DFT results

| compound | space group | case | theory | remark | result | lab value |
|---|---|---|---|---|---|---|
| Dy3Sc2S7 | No. 12 | - | r²SCAN | - | plasma frequency 2.05 eV; rms Fermi velocity 5.50 ×10⁵ m/s; resistivity times mean free path 64.6 ×10⁻¹⁶ Ω m²; lowest plasma frequency 0.75 eV; highest plasma frequency 3.15 eV; resistivity times mean free path along best axis 28.2 ×10⁻¹⁶ Ω m² | - |
| LaIr2SnSb | P4/nmm | 121Sb Mössbauer spectrum | r²SCAN | - | isomer shift against InSb (Sb) 2.62 mm/s; quadrupole coupling (Sb) 2.80 mm/s; field gradient Vzz (Sb) -6.39 ×10²¹ V/m²; field gradient's asymmetry (Sb) 0.00 | - |
| Ba2NiOsO6 | Fm-3m | (100) surface, ending in half a plane of Ba2O2 over NiOsO4 | r²SCAN | - | outer atoms move out from slab middle (O) -0.02 Å; outer atoms move out from slab middle (Ba) -0.23 Å | - |
| zinc-blende ZnO | - | +2.4% uniaxial strain parallel to [001] | Tersoff (force field) | - | volume 12 Å³/atom | unstrained ZnO (P63mc): volume 11.80 Å³/atom (diffraction) |
| Sr2AgInAs2H2 | No. 115 | - | HSE | - | computed least direct gap 0.92 eV | - |
| MnNbSe4 | No. 12 | - | r²SCAN+rVV10 | - | log moment slope with log volume 0.46; hydrostatic bulk modulus 31.9 GPa | - |
| Zn7BeFe4(PO4)8 | No. 1 | - | r²SCAN+U | the magnetic order is undecided | net magnetic moment 0.3 μB/atom | - |
| Ca2YAu3 | Cmmm | - | r²SCAN | - | elastic constant (C44) 25.2 GPa; elastic constant (C55) 29.9 GPa; elastic constant (C66) 26.0 GPa | - |
| CuAu-type In0.5Ga0.5As | - | - | r²SCAN+SOC | The undoped crystal's own electrons and holes change the coefficient by 10 μV/K or more up to 10¹⁸ per cm³ at 600 K and up to 10¹⁹ at 900 K, and the second set's often at heavier doping and lower temperature too. Those values, of which some even have their sign reversed, hang on the gap, and on giving electrons and holes the same relaxation time. r2SCAN usually makes a gap too narrow. HSE06 gives these bands a gap of 0.59 eV | undoped Seebeck coefficient with scattering by density of states (300 K) -450 μV/K; undoped Seebeck coefficient with scattering by density of states (600 K) -206 μV/K; undoped Seebeck coefficient with scattering by density of states (900 K) -133 μV/K | - |
| In2CrSnBr6 | No. 2 | - | r²SCAN+U+rVV10 | - | volume 31 Å³/atom | - |
| LaInH6 | R-3m | on the lattice of LaRhH6 | HSE | - | computed band gap 0.0 eV | - |
| VIr3(111)/PtS2(0001) | - | - | r²SCAN+rVV10 | - | shortest distance across 2.27 Å; interface dipole 0.02 eV | - |